With r2SCAN+rVV10, we obtain for the (100) face of Cu2HfI6 (P2_1/c) a valence band maximum below the vacuum level of 5.70 eV.
With DFT (r2SCAN), we obtain for Li3In2Se4F (I-4m2) an average volume per atom of 22.1 Å³ per atom.
With DFT (r2SCAN), we obtain for ScTi2N3 (Immm) a magnetic moment per atom of 0.00 μ_B/atom.
With DFT (r2SCAN), we obtain for CaZn2F6 (P-31m) an occupation n_3d per Zn atom of 10, a normalized first moment of the occupied Zn 3d projected density of states about the VBM of -2.66 eV, an occupation n_2p per F atom of 5.8 and a normalized first moment of the occupied F 2p projected density of states about the VBM of -2.42 eV.
With DFT (r2SCAN), we obtain for the 193Ir Mössbauer spectrum of Rh2IrPt (P4/mmm) a δ(Ir) relative to metallic Ir of 0.59 mm/s.
With hybrid DFT (HSE06), we obtain for orthorhombic perovskite cadmium titanate (Pnma) a computed smallest direct gap of 3.695 eV. In the lab, it shows a band gap of 2.8 eV (powder, diffuse reflectance).
Calculations on Hf2TeO7 (P21/c) with DFT (r2SCAN) yield an average volume per atom of 12.3 Å³ per atom.
Calculations on the Sb_Ge defect in GeSeS (P2_1/c) (in the growth that favours it most) with r2SCAN+rVV10 with HSE06 band edges yield a formation energy at the VBM for charge state +1 of 0.01 eV, a formation energy at the VBM for charge state 0 of 1.14 eV and a formation energy at the VBM for charge state -1 of 2.60 eV.
Calculations on CrSi2-type niobium digermanide with DFT (r2SCAN) yield a plasma energy ħω_p of 3.5 eV, an rms electron speed at E_F of 0.36 ×10⁶ m/s, a spin-summed density of states at the Fermi energy of 0.57 per eV per atom, an Eliashberg coupling constant λ of 0.70, an electron–phonon transport coupling constant λ_tr of 0.67 and a phonon energy at which the cumulative transport electron-phonon coupling reaches half its total of 21 meV. In the lab, NbGe2 (P6222) shows an electron–phonon coupling constant of 0.51 (single crystal, by McMillan's formula, inverted McMillan equation).
With DFT-LDA, we obtain for La2Ni2GeSi (P-6m2) (remark: without LO-TO splitting) a top zone-centre optical mode of 325 1/cm.
Calculations on Co2Ni5Pt2 (C2/m) with r2SCAN with spin–orbit coupling yield an anisotropy constant K of 1.47 MJ/m³, an E_MAE of 0.14 meV per magnetic atom, a magnetic anisotropy field H_K of 4.0 T, a magnetic hardness parameter of 1.46, an upper bound on (BH)_max of 174 kJ/m³ and a spin-only magnetisation of 0.93 T.
Calculations on the (100) face of Fe10O11 (P-1) (O-terminated, with Fe and FeO beneath) with r2SCAN+U yield a change in distance of the outermost O atoms from the slab midplane on relaxation of -0.09 angstrom.
With HSE06 with spin–orbit coupling, we obtain for Ba2Zn3As2O2 (I4/mmm) a Seebeck coefficient at zero doping and 600 K with 1/τ(E) ∝ DOS(E) of -639 uV/K and a Seebeck coefficient at zero doping and 900 K with 1/τ(E) ∝ DOS(E) of -479 uV/K.
With DFT (r2SCAN), we obtain for A15 Nb3Bi a Nb 4d projected DOS at the Fermi level (states/eV per Nb atom) of 0.38, a Bi 6s projected DOS at the Fermi level (states/eV per Bi atom) of 0.004 and a Bi 6p projected DOS at the Fermi level (states/eV per Bi atom) of 0.017.
Calculations on CaNiP2O7 (P-1) with r2SCAN+U and HSE06 yield a wavenumber of the highest-lying longitudinal polar phonon of 1247 1/cm.
Calculations on the S_O defect in barium phosphate (Ba3(PO4)2) (R-3m) (site 6c at 0 0 0.33, in the growth that favours it most) with r2SCAN with HSE06 band edges yield a formation energy at the VBM for charge state +2 of -1.90 eV, a formation energy at the VBM for charge state -1 of 7.60 eV and a formation energy at the VBM for charge state -2 of 13.16 eV.
With DFT (r2SCAN), we obtain for Sc3As2Te (P6_3/mmc) a D(E_F) with spin-orbit interaction of 0.30 per eV per atom.
Calculations on GaB (P-3) with DFT (r2SCAN) yield a formation energy of 0.25 eV atom⁻¹.
With DFT (r2SCAN), we obtain for La3CuSn3 (C2/m) a formation energy of -0.78 eV atom⁻¹.
Calculations on VSnSb (Fmmm) with DFT (r2SCAN) yield a modulus of the V atomic spin moment with SO coupling of 1.95 μB.
Calculations on Ti5V(PO4)6 (P1) with r2SCAN+U yield a magnetic moment per atom of 0.00 μ_B/atom.
Calculations on brownmillerite dicalcium ferrite with vdW-DF2 yield an isotropic shear modulus of 47.0 GPa, a polycrystalline Young's modulus E of 124 GPa, an isotropic Poisson's ratio of 0.319, an elastic stiffness constant C11 of 178 GPa, an elastic stiffness constant C12 of 86.0 GPa and an elastic stiffness constant C13 of 77.6 GPa.
With DFT (r2SCAN), we obtain for Ca2Pd3 (Immm) a CIE L* of 75, a color coordinate a* of -4, a CIELAB b* of -1 and a chroma C* of 4.
Calculations on MgAl2HfO6 (R3) with hybrid DFT (HSE06) yield a computed band gap of 7.08 eV.
With r2SCAN+rVV10, we obtain for Na2IrH7 (C2/c) an average volume per atom of 10.7 Å³ per atom.
With DFT (r2SCAN), we obtain for SrPd3O6 (Cmmm) a Bader volume averaged over Sr sites of 14.8 Å³, a Bader volume averaged over Pd sites of 13.1 Å³ and a Bader volume averaged over O sites of 11.2 Å³.
With r2SCAN+rVV10, we obtain for Ba5Mg2Sb5F (Cmcm) a bulk modulus of 37 GPa.
With DFT (r2SCAN), we obtain for Ti2NbAl3 (Cmmm) a minimum Al–Al interatomic distance of 2.79 angstrom, a minimum Ti–Ti interatomic distance of 2.81 angstrom and a shortest Ti–Nb bond length of 2.82 angstrom.
Calculations on Y2HfZrN4 (P2/m) with DFT (r2SCAN) yield a formation energy of -1.98 eV atom⁻¹.
Calculations on the S_Zn defect in wurtzite zinc sulfide with DD-RSH-CAM yield a free-to-bound emission linewidth at 300 K (hole capture in charge state -1) of 0.56 eV.
With r2SCAN+rVV10 with HSE06 band edges, we obtain for the Te_i defect in Sc2TeSe2 (Immm) an E(-1/0) - E_VBM of 1.17 eV, an E_CBM - E(-1/0) of 0.17 eV, an E(-2/-1) - E_VBM of 1.32 eV and an E_CBM - E(-2/-1) of 0.02 eV.
Calculations on a-Hf0.65Ta0.35O2.175 with r2SCAN+rVV10 (remark: a learned potential made the glass; this method failed its lab check; its conductivities tend to be low) yield a κ_AF(300 K) of 0.817 W/(m K) and a thermal diffusivity κ/(ρc) at 300 K of 0.328 mm²/s.